Computed values

Within HSEsol, Y4Ni3RuGa in Cm is found to have a mean density of states in a window of roughly ±0.4 eV centred on E_F of 0.544 states/eV per atom.
InPd₂Pr₂ in P4/mbm was studied in DFT (r2SCAN), where its Re ε_r at 633 nm wavelength equals -1.2 and its imaginary part of the dielectric function at 633 nm equals 15.
Within r²SCAN+rVV10, α-Pt₂Si(101)/TaN(10-10) (P-6m2) is found to have a W_sep of 1.40 J/m2, a minimum distance across the interface d_min of 2.21 Å and a contact potential difference of -0.38 eV.
the CuGaSTe(010) surface in Cc (12.0 Å thick film) was studied in HSE12s, where its VBM depth below vacuum equals 5.9 eV.
Within PBEsol+D3(BJ), ordered Mg₀.₅Hg₀.₅Se₀.₅Te₀.₅ in R3m is found to have a hole eff. mass (directional harmonic avg.) of 0.115 mₑ.
Within r²SCAN+rVV10 with HSE06 band edges, body-centered tetragonal In(101) deposited on cubic ZnSe(110) (remark: this method failed a lab check: a barrier's change between two metals on one substrate) is found to have a φ_Bn of 0.99 eV and a φ_Bp of 1.35 eV. In the lab, In on ZnSe shows a Schottky barrier for electrons of 0.91 eV (300 K, n-type; average where reported values spread).
A La_Sr center in CaP₂Sr₂ in Ibam (at the allowed chemical potentials that minimize its formation energy) was studied in r²SCAN+rVV10 with HSE06 band edges (remark: further charges may be stable), where its formation energy in the +1 charge state with the Fermi level at the valence band maximum equals -0.44 eV, its formation energy in the -1 charge state with the Fermi level at the valence band maximum equals 3.22 eV and its formation energy in the -2 charge state with the Fermi level at the valence band maximum equals 5.37 eV.
As₂AuHf₆ in P-62m was studied in DFT (r2SCAN), where its average interband contribution to Im(ε) in the 800–2500 nm range equals 29.
KP2TeO8 in P-3 was studied in DFT (r2SCAN), where its net magnetization equals 0.1 μB per atom.
Within DFT (r2SCAN), ZrIrAl5 in P4/mmm is found to have an elastic constant C11 of 252 GPa, an elastic constant C12 of 47.7 GPa, an elastic constant C13 of 74.5 GPa, an elastic constant C33 of 249 GPa, an elastic constant C44 of 76.6 GPa and an elastic constant C66 of 62.1 GPa.
Within DFT (PBEsol), BaTi2O5 in C2/m is found to have a V/N of 13 Å³ per atom. In the lab, BaTi2O5 (C2/m) shows a volume of 12.68 Å³/atom (diffraction).
Ba2RhH2 in I4/mmm was studied in r²SCAN+rVV10, where its interlayer slip barrier per unit area equals 2.16 meV/Å^2 and its energy barrier for interlayer sliding at the more resistant gap if two exist equals 2.16 meV/Å^2.
Within DFT (r2SCAN), Y2GaAlC in P4/mmm is found to have a V/N of 19 Å³ per atom.
KV4O8 in C2/m was studied in hybrid DFT (HSE06), where its max. abs. magnetic moment per V atom (within atomic spheres) equals 1.45 μB.
A N_Se center in ordered ZnSe₀.₅S₀.₅ in R3m was studied in hybrid DFT (HSE06), where its transition level ε(-1/0) measured from the VBM equals 0.10 eV and its transition level ε(-1/0) measured down from the CBM equals 2.51 eV.
Within DFT (r2SCAN), potassium tetrasilicate in P-1 is found to have a ΔE(VB1–VB2) of 0.01 eV.
Within DFT (r2SCAN), a neutral Ti vacancy in TiNiAs in Pnma (Ti-rich) is found to have a formation energy before relaxation of 1.74 eV and a net moment change of 0.0 μB.
Within r²SCAN+D3(BJ), an isolated sheet of GeSeTe in C2/m (1-layer-thick film) is found to have a mean density of states in a window of roughly ±0.2 eV centred on E_F of 0.374 states/eV per atom.
AuC₂SiV₄ in P-6m2 was studied in DFT (r2SCAN), where its absorption cross section per unit volume of a small sphere in water from 400 to 700 nm equals 16 μm²/μm³ and its absorption cross section per unit volume of a small sphere in water from 700 to 1350 nm equals 3.8 μm²/μm³.
Within DFT (r2SCAN), the Ba₅Ir₂O₁₀(110) surface in C222₁ (terminated by a half layer of Ba₄O₂, with O beneath) is found to have a local magnetic moment of the topmost Ir atoms of 0.64 μB.
Cr₂NZn in R3m was studied in DFT (r2SCAN), where its Drude plasma energy ħΩ_p equals 1.18 eV, its square root of the mean-square Fermi velocity equals 1.78 ×10⁵ m/s, its resistivity–mean free path product (ρλ) equals 66.6 ×10⁻¹⁶ Ω m², its lowest plasma frequency ω_p equals 0.74 eV, its maximum Drude plasma frequency equals 1.35 eV and its ρλ product along the best axis equals 51.6 ×10⁻¹⁶ Ω m².
Mo₅Ru₂ in C2/m was studied in HISS, where its mean density of states in a window of roughly ±0.2 eV centred on E_F equals 0.530 states/eV per atom.
Within r²SCAN+U, YFeO4 in I41/amd (at 300 K) is found to have a median phonon mean free path for heat conduction of 21 nm, a median group speed of heat-conducting phonon modes of 3.1 km s⁻¹ and a median phonon scattering time for heat-carrying modes of 5.8 ps.
RbSc₅Se₈ in C2/m was studied in r²SCAN+rVV10, where its effective electron mass in the b direction equals 0.67 mₑ, its m_e* at 3° from a equals 1.1 mₑ and its electron effective mass at 3° from the normal to the ab plane equals 2.6 mₑ.
Ga₂SSe₂ in R3m was studied in r²SCAN+rVV10, where its ν_H equals 0.275.
N-type carriers in safflorite (cobalt diarsenide) in Pnnm was studied in r²SCAN+SOC (remark: The undoped crystal's own electrons and holes change the coefficient by 10 μV/K or more up to 10²¹ per cm³ at 300 K, up to 10²¹ at 600 K and up to 10²¹ at 900 K, and the second set's often at heavier doping and lower temperature too. Those values hang on the overlap, and on giving electrons and holes the same relaxation time. r2SCAN can close a real gap. HSE06 gives these bands no gap), where its largest ratio of power factor to scattering time at 300 K equals 1.2 ×10¹⁰ W/(m K² s), its largest ratio of power factor to scattering time at 600 K equals 4.6 ×10¹⁰ W/(m K² s) and its largest ratio of power factor to scattering time at 900 K equals 10 ×10¹⁰ W/(m K² s).
WFe2Pt9 in P4/mmm was studied in DFT (r2SCAN), where its mean Bader atomic volume of tungsten equals 12.3 Å³, its mean Bader atomic volume of iron equals 9.8 Å³ and its mean Bader atomic volume of platinum equals 16.3 Å³.
CeHgLaO₂ in I4mm was studied in hybrid DFT (HSE06), where its calculated band-gap energy equals 0.0 eV.
Within DFT (PBEsol), ordered Sc₀.₅In₀.₅N in P3m1 (-2.4% [0001] uniaxial strain) is found to have a conduction-band effective mass of 0.18 mₑ.
C₁₆H₁₄N₂O₁₀ in P-1 was studied in r²SCAN+rVV10, where its V/N equals 9 Å³ per atom. Experiment gives it a volume of 10.26 Å³/atom (298 K, diffraction).
Ca2NiSi3 in Fmmm was studied in DFT (r2SCAN), where its TCR at 300 K equals 0.40 % per K, its ρ(77 K) equals 2.7 uOhm cm, its 8 nm wire resistivity at 300 K along the best of three axes equals 35 uOhm cm, its electronic mean free path λ at T = 300 K weighted by contribution to the current equals 8.5 nm, its Drude relaxation time at 300 K equals 16 fs and its κ_e (Wiedemann–Franz, 300 K) equals 27 W m⁻¹ K⁻¹.
Ta2Co3Ir3 in Pmmm was studied in DFT (r2SCAN), where its worst-axis ρ_0λ equals 46.1 ×10⁻¹⁶ Ω m².